First-principles data

formula, space group, functional, height of the empty 4f level above the Fermi level [eV], valence of the lanthanide in the Hubbard-I limit
AlIr2Sm2, No. 71, "the Hubbard-I limit (on PBEsol, with multiplets scaled to measurement)", 1.33, 3